mullite-type Bi2Fe4O9: calculated and measured properties

Static dielectric constant
- calculated, r²SCAN+U and PBEsol+U: 17.8
- calculated, PBEsol+U: 19.5
- lab: 10 (ceramic, combustion-synthesised)

Bulk modulus
- calculated, r²SCAN+rVV10: 92 GPa
- calculated, r2SCAN meta-GGA: 89 GPa
- calculated, r²SCAN+U: 89 GPa
- lab: 74 GPa (X-ray diffraction in a diamond anvil cell)

Band gap
- calculated, LAK, on the r²SCAN+U structure: 2.03 eV
- calculated, r²SCANh: 3.02 eV
- calculated, DFT (PBEsol): 0.51 eV
- calculated, DFT (PBE): 0.72 eV
- calculated, PBE+U: 2.03 eV
- calculated, BLYP: 0.56 eV
- calculated, DFT-LDA: 0.00 eV
- calculated, rev-vdW-DF2: 0.58 eV
- calculated, r²SCANh, on the r²SCAN+U structure: 3.02 eV
- calculated, PBE0: 4.36 eV
- calculated, HSE06 hybrid DFT: 3.59 eV
- calculated, r2SCAN meta-GGA: 1.63 eV
- calculated, revPBE: 0.85 eV
- calculated, PBEsol-1/2, on the r²SCAN+U structure: 1.63 eV
- lab: 2.1 eV (approximate value)
- lab: 2.13 eV (optical gap, mullite-type, powder, direct transition, calcined above 873 K, diffuse reflectance)

Highest zone-center phonon (calculated without LO-TO splitting)
- calculated, PBEsol+U: 811 cm⁻¹
- calculated, r²SCAN+U: 821 cm⁻¹
- lab: 812 cm⁻¹ (FTIR powder absorption)

Density
- calculated, r²SCAN+U: 6.35 g/cm³
- calculated, r²SCANh: 6.44 g/cm³
- calculated, r2SCAN meta-GGA: 6.41 g/cm³
- calculated, HSE06 hybrid DFT: 6.36 g/cm³
- calculated, r²SCAN+rVV10: 6.52 g/cm³
- lab: 6530 kg/m³, or 6.53 g/cm³

Volume
- calculated, vdW-DF2: 14.68 Å³/atom
- calculated, HSE06 hybrid DFT: 13.68 Å³/atom
- calculated, DFT (PBEsol): 13.17 Å³/atom
- calculated, r2SCAN meta-GGA: 13.55 Å³/atom
- calculated, optB86b-vdW: 13.42 Å³/atom
- calculated, HSEsol: 13.24 Å³/atom
- calculated, BLYP: 14.56 Å³/atom
- calculated, LAK: 14 Å³/atom
- calculated, PBE0: 13.66 Å³/atom
- calculated, DFT (PBE): 13.96 Å³/atom
- calculated, vdW-DF-cx: 13.24 Å³/atom
- calculated, PBE+U: 14.25 Å³/atom
- calculated, DFT-LDA: 11.82 Å³/atom
- calculated, r²SCAN+D4: 13.4 Å³/atom
- lab: 13.43 Å³/atom (diffraction)